First-principles data

CoPd2Si6 (space group P-3m1) was studied in PET-OMat-S (machine-learned potential) (remark: doubtful: it relaxed to a cell whose proportions differ from the given one's by over 8%), where its formation enthalpy equals -0.3 eV per atom.

Within HSE06, AgZnSO4F (space group C2/c) is found to have a formation enthalpy of -1.4 eV per atom.

Within LDA, Sc₂GeSe₄ (space group R3̄m, rhombohedral) is found to have a formation enthalpy of -0.6 eV per atom.

ZnAlPS (space group Pna21) was studied in r²SCAN, where its formation enthalpy equals -0.8 eV per atom.

CrTa₂O₇ (space group I4̄m2, tetragonal) was studied in r²SCAN, where its formation enthalpy equals -2.7 eV per atom.

La₂Pt₃AuGe₄ (space group P4̄m2, tetragonal) was studied in r²SCAN, where its formation enthalpy equals -1.0 eV per atom.

Ca₃Pd₂Ag₇ (space group R3̄m, rhombohedral) was studied in r²SCAN, where its formation enthalpy equals -0.3 eV per atom.

Within r²SCAN, CaMn₆P₄ (space group P6̄m2, hexagonal) is found to have a formation enthalpy of -0.7 eV per atom.

Ba₂AuAl₇ (space group P4̄m2, tetragonal) was studied in MACE-MPA-0 (machine-learned potential), where its formation enthalpy equals -0.3 eV per atom.

Within SevenNet-0 (machine-learned potential), AlSn₂TaO₆ (space group Fm3̄m, cubic) is found to have a formation enthalpy of -2.1 eV per atom.

Within LAK, C15 GdFe₂ is found to have a formation enthalpy of 0.0 eV per atom. In experiments on it, the formation enthalpy is -34.79 kJ/mol (298 K, solution calorimetry in molten Al).

Within r²SCAN, Y₂ScHfAs₄ (space group P2/m, monoclinic) is found to have a formation enthalpy of -1.6 eV per atom.

Within r²SCAN, PrPd₂O₄ (space group I4₁/a, tetragonal) is found to have a formation enthalpy of -1.7 eV per atom.

Within PBEsol, PtGa₂ (space group I4₁/acd, tetragonal) is found to have a formation enthalpy of -0.5 eV per atom.

Cd₇Se₅Te₂ (space group R3m, rhombohedral) was studied in PBEsol+D3(BJ) (remark: doubtful: it includes the strain energy of another functional's geometry), where its formation enthalpy equals -0.4 eV per atom.

Within vdW-DF2, Pb₂LaTaO₆ (space group C2/m, monoclinic) (remark: doubtful: it includes the strain energy of another functional's geometry) is found to have a formation enthalpy of -2.6 eV per atom.

CuMnTeO5F (space group Pna21) was studied in r2SCAN+U, where its formation enthalpy equals -1.5 eV per atom.

Ba₂Al₃Si (space group P6̄m2, hexagonal) was studied in r²SCAN, where its formation enthalpy equals -0.3 eV per atom.

BaMnO₂Se (space group Cmcm, orthorhombic) was studied in r²SCAN, where its formation enthalpy equals -2.1 eV per atom.

Pt₃Cu₂Al₂ (space group I4/mmm, tetragonal) was studied in PBEsol, where its formation enthalpy equals -0.6 eV per atom.

Lu₂CuO₄ (space group I4/mmm, tetragonal) was studied in r2SCAN+U, where its formation enthalpy equals -3.0 eV per atom.

LaAuAl (space group C2/m, monoclinic) was studied in AM05 (remark: doubtful: it includes the strain energy of another functional's geometry), where its formation enthalpy equals -0.6 eV per atom.

CuSO₄·5H₂O (space group P1̄, triclinic) was studied in r2SCAN+D4, where its formation enthalpy equals -1.1 eV per atom. As measured, it has a formation enthalpy of -2279.7 kJ/mol for CuSO4(H2O)5, or -1.1251 eV/atom (chalcanthite, 298 K).

perovskite potassium cobalt fluoride (space group Pm3̄m, cubic) was studied in MS2, where its formation enthalpy equals -2.4 eV per atom.